Calculated properties

With r²SCAN, we obtain for orthorhombic Au₂V (#63) an atomic volume of 17 Å³/atom. When Au2V (Cmcm) is measured, the volume is 15.93 Å³/atom (diffraction).

With PET-OMat-S (machine-learned potential), we obtain for Sn6STe5 (P-3m1) (at 3 GPa) an atomic volume of 29 Å³/atom.